1. Al1 Cu1 Mg2 (P4mm): DFT-r2SCAN ε″ (interband, 3 eV) 6.7, ε″ (interband, 5 eV) 2.4
2. B2 Re1 W1 (I4_1md): DFT-r2SCAN ρ 15.99 g/cm³, decomposition energy (negative if stable) 171 meV atom⁻¹, atomisation energy per atom 7.18 eV/atom, electronic density of states at the Fermi level N(E_F) 0.47 per eV per atom
3. Ag1 Na2 P1 S4 (Pmn2_1): revTPSS magnetization M 0.00 μB/atom
4. Mn1 Ru2 Sn1 (Fm-3m): DFT-r2SCAN maximum on-site magnetic moment 3.63 Bohr magnetons, saturation magnetization 0.00 T, magnitude of the spin polarization at the Fermi level 0.00 %, E(lowest non-FM order) − E(FM) -108 meV per magnetic atom [experimental value: ordered moment = 3.4 μB (for Mn, 15 K, neutron powder diffraction)]
5. Al1 Ge2 Hf1 Ta4 (I4/mcm): r2SCAN, from the Fermi surface average plasma frequency 2.95 eV
6. Zr3Zn4Al2 (C2/m): DFT-r2SCAN average Zr Bader charge 1.28 e, average Zn Bader charge -1.10 e, average Al Bader charge 0.28 e
7. Bi2 La1 Pd8 (Immm): DFT-r2SCAN heat of formation -0.37 eV/atom
8. Am5 S6 (C2/m): r2SCAN+rVV10 V/N 25.5 Å³/atom
9. C6H5O4N3 (P-1): DFT-HSE06 calculated direct band gap 3.26 eV
10. Mn1 O7 P2 (P-1): r2SCAN+U magnetization M 0.00 μB/atom
11. Ca1 O4 Sn2 (Imma): the Bethe-Salpeter equation (on r2SCAN's bands) BSE-calculated electron–hole binding energy of the lowest-lying spin-singlet exciton 0.395 eV, energy of the lowest singlet exciton relative to the lowest triplet 132.7 meV, first bright exciton's oscillator strength in its most strongly absorbed polarisation 1.0 per nm³, first bright exciton's total oscillator strength 0.34 per nm³, energy spacing from the lowest singlet exciton (S_1) to the first nondark one 144 meV, splitting between the lowest singlet and the lowest bright exciton 144 meV
12. H5 In1 Rb2 (I4mm): DFT-r2SCAN minimum optical phonon frequency ω_min at the Γ point (imaginary modes negative) -225.5 cm^-1, mean high-frequency relative permittivity 2.802, mean long-wavelength refractive index 1.674
13. Ge1 Ir4 Mn3 (P-6m2): DFT-r2SCAN maximum on-site magnetic moment 3.62 Bohr magnetons, saturation magnetization 0.00 T, magnitude of the spin polarization at the Fermi level 0.00 %, E(lowest non-FM order) − E(FM) -272 meV per magnetic atom
14. As1 Ca2 N1 Zn1 (1 0 0) (P4/mmm): DFT-r2SCAN surface energy σ 0.85 J/m²
15. F1 N1 O1 (P2_12_12_1): r2SCAN+rVV10 B/G 1.69, speed of longitudinal sound waves 3.13 km s⁻¹, S-wave velocity V_S 1.80 km s⁻¹, v_m 2.00 km s⁻¹, Debye temperature θ_D 251 K, κ_ph,min 0.66 W/(m·K)
16. Np1 O4 Tl2 (I4/mmm): DFT-HSE06 calculated E_g 2.80 eV